First-principles data

## cubic La6YTe8 [Fm-3m]
r²SCAN+rVV10 results
colour parameter L*: 45
a* value: 9
CIELAB yellow-blue coordinate b*: -19
metric chroma C*ab: 21

## SrCaSbF2 [I4mm]
r2SCAN meta-GGA results
ε″ (interband, 0.5 eV): 0.19
ε″ (interband, 0.75 eV): 0.06
ε″ (interband, 1 eV): 0.03
ε″ (interband, 1.25 eV): 0.02
ε″ (interband, 1.5 eV): 0.03
ε″ (interband, 2 eV): 0.04

## orthorhombic TeO2 (tellurium dioxide) [Fdd2]
r2SCAN meta-GGA results
electron density-of-states effective mass: 0.69 mₑ
NC (300 K): 1.4e+19 cm^-3
energy separation between the two lowest conduction bands: 0.76 eV
valence-band hole effective mass: 2.2 mₑ
density-of-states mass md* for holes: 5.7 mₑ
effective density of states for holes at room temperature: 3.4e+20 cm^-3

## rhombohedral Rb2CePd3F12 [R-3m]
r²SCAN shifted to the HSE06 gap results
long-wavelength refractive index: 1.67
electronic dielectric constant: 2.79
n at 589 nm: 1.72
Δn (long-wavelength limit): 0.183
birefringence at 589 nm: 0.229
Abbe number Vd: 15

## Al8SbAs7 [F-43m], Al vacancy, site 16e at 0.13 0.13 0.13, in the growth that favours it most
r²SCAN with HSE06 band edges results
remark: further charges may be stable
formation energy E_f of the defect with charge +3 for a Fermi level at the top of the valence band: 1.67 eV
formation energy E_f of the defect with charge +2 for a Fermi level at the top of the valence band: 2.01 eV
formation energy E_f of the defect with charge +1 for a Fermi level at the top of the valence band: 2.32 eV
formation energy E_f of the defect with charge 0 for a Fermi level at the top of the valence band: 3.35 eV
formation energy E_f of the defect with charge -1 for a Fermi level at the top of the valence band: 3.81 eV
formation energy E_f of the defect with charge -2 for a Fermi level at the top of the valence band: 4.85 eV

## rhombohedral PtCuO2 [R-3m]
SevenNet-0 (machine-learned potential) results
remark: without LO-TO splitting
highest phonon wavenumber at q = 0 (without LO–TO splitting): 754 cm⁻¹

## rhombohedral Y6MoO12 [R-3], hole-type charge carriers
HSE06+SOC results
peak thermoelectric power factor per relaxation time at room temperature: 19 ×10¹⁰ W/(m K² s)
peak thermoelectric power factor per relaxation time at 600 K: 22 ×10¹⁰ W/(m K² s)
peak thermoelectric power factor per relaxation time at 900 K: 21 ×10¹⁰ W/(m K² s)

## cubic TaMnRuGa [F-43m]
r²SCAN+SOC results
orbital magnetic moment of ruthenium with spins along c: 0.007 Bohr magnetons

## orthorhombic Ti2Zn5Sn [Pbam]
r2SCAN meta-GGA results
3d-projected local density of states at the Fermi level per eV per titanium atom: 1.24
3d-projected local density of states at the Fermi level per eV per zinc atom: 0.010
5s-projected local density of states at the Fermi level per eV per tin atom: 0.004
5p-projected local density of states at the Fermi level per eV per tin atom: 0.11

## zinc-blende GaAs [F-43m]
PET-OMat (a learned potential that was trained on PBE), at its own relaxed structure and not DFT's results
volume per atom: 24 Å3/atom
experimental value: volume 22.59 Å³/atom (diffraction)

## monoclinic Hg3TeSe2 [Cc]
HSE06+SOC results
intrinsic thermopower along the most conductive direction at room temperature: -57 μV/K
intrinsic thermopower along the most conductive direction at 600 K: -51 μV/K
intrinsic thermopower along the most conductive direction at 900 K: -45 μV/K
intrinsic thermopower along the second most conductive direction at room temperature: -75 μV/K
intrinsic thermopower along the second most conductive direction at 600 K: -65 μV/K
intrinsic thermopower along the second most conductive direction at 900 K: -57 μV/K

## rhombohedral SrTiO3 (strontium titanate) [R-3c], hole-type charge carriers
r²SCAN+SOC results
peak thermoelectric power factor per relaxation time at room temperature: 38 ×10¹⁰ W/(m K² s)
peak thermoelectric power factor per relaxation time at 600 K: 71 ×10¹⁰ W/(m K² s)
peak thermoelectric power factor per relaxation time at 900 K: 92 ×10¹⁰ W/(m K² s)

## cubic TaP2O7 [Pa-3]
r2SCAN meta-GGA results
tantalum electric field gradient (Vzz): 14.1 ×10²¹ V/m²
Ta-site field-gradient asymmetry parameter: 0.13
unsigned quadrupole coupling constant (QCC) of Ta: 1083 MHz
highest-frequency Ta NQR line: 232 MHz
phosphorus electric field gradient (Vzz): 5.07 ×10²¹ V/m²
P-site field-gradient asymmetry parameter: 0.42

## tetragonal NaAlSe2 [I4/mcm]
B3LYP, of the electrons alone, at long wavelengths results
optical anisotropy Δn: 0.186
refr. index: 2.172

## tetragonal Pb2SeS [P4/mmm]
r2SCAN meta-GGA results
E_f: -0.7 eV/atom

## tetragonal RbKMnF4 [I4mm]
HSE06 hybrid DFT results
highest Mn on-site moment magnitude within atom-centered spheres: 4.24 Bohr magnetons

## orthorhombic BaPdS2(010)/high-temperature BaSiO3(001) interface
r²SCAN+rVV10 results
W_sep: 0.81 J m-2
shortest film–substrate distance: 2.56 Å
dipole potential step across the interface: 0.23 eV

## NaLa(CO3)2 [Pmc21]
r2SCAN meta-GGA results
ω_max: 1560 cm⁻¹
frequency of the highest longitudinal optical (LO) mode at the Γ point: 1560 cm⁻¹
average phonon wavenumber: 532 cm⁻¹
Debye temperature from the mean phonon frequency: 1021 K
widest phononic band gap: 327 cm⁻¹
ZPVE: 99.0 meV per atom

## Pc Ag2ZnSiO4(010) on P-3m1 CaMg2N2(10-11)
r²SCAN+rVV10 results
W_sep: 1.62 J m-2
shortest film–substrate distance: 1.92 Å
dipole potential step across the interface: 1.75 eV

## (100) monoclinic Au3F8 surface [P21/c]
r²SCAN+rVV10 results
E_vac − E_VBM: 8.2 eV

## orthorhombic Y3ScSb2 [Immm]
r²SCAN+rVV10 results
Sc local moment: 0.63 Bohr magnetons

## monoclinic Au4Al4TeSe7 [Pm]
DFT (PBEsol) results
volume per atom: 26 Å3/atom

## Ni2PtIn [I-4m2]
r2SCAN meta-GGA results
saturation magnetisation μ_0M_s: 0.21 T

## δ-Pd2Al3, at 1.5 GPa
r2SCAN meta-GGA results
lowest q = 0 optical phonon frequency ν_opt (minus sign if imaginary): 151.6 cm⁻¹

## rhombohedral LiInPb2O6 [R3], Vac(Pb) (q = 0) defect (site 2 of 2), 30-atom cell
r2SCAN meta-GGA results
avg. 1NN radial relaxation around the defect (+ outward, − inward): 0.189 Å
maximum host-atom displacement Δr_max: 0.256 Å

## corundum-type indium oxide
r2SCAN meta-GGA results
frequency-pressure slope of the highest phonon mode: 5.4 cm-1/GPa
Grüneisen constant of the highest-frequency vibration: 1.54
lowest mode Grüneisen constant from 50 cm-1 upwards: 0.65
bulk modulus: 174 GPa
experimental value: bulk modulus 215.1 GPa (hexagonal)

## tetragonal FeCo8 [I4/mmm], j: 0.62, double counting: fixed, bands: pbesol, kelvin: 600
PBEsol+DMFT at 600 K with J = 0.62 eV and a fixed double counting results
magnetic-ion character at the poorer band edge in DMFT, set to 0 if gapless or if a wide band determines the gap: 0.00 %

## cubic Cd7ZnTe8 [F-43m], In(Cd) defect, site 4a at 0 0 0, in the growth that favours it most
r²SCAN+rVV10 with HSE06 band edges results
remark: further charges may be stable
formation energy E_f of the defect with charge +1 for a Fermi level at the top of the valence band: -0.84 eV
formation energy E_f of the defect with charge 0 for a Fermi level at the top of the valence band: 0.75 eV
formation energy E_f of the defect with charge -1 for a Fermi level at the top of the valence band: 2.61 eV

## LiGeP [R3m]
DFT (PBEsol) results
lowest q = 0 optical phonon frequency ν_opt (minus sign if imaginary): -120.0 cm⁻¹

## NaGaO2 [Pna21]
HSE06 hybrid DFT results
volume per atom: 13 Å3/atom
experimental value: volume 13.12 Å³/atom (diffraction)

## PbFCl-type NdSF, n-type carriers
r²SCAN+SOC results
Seebeck coefficient α for a doping density of 1e+18/cm³ at room temperature: -390 μV/K
Seebeck coefficient α for a doping density of 1e+19/cm³ at room temperature: -200 μV/K
Seebeck coefficient α for a doping density of 1e+20/cm³ at room temperature: -61 μV/K

## hexagonal Ti2WMoTe8 [P-6m2]
rVV10 results
near-Fermi-level density of states (DOS, window half-width ≈ 0.4 eV): 0.429 states/eV per atom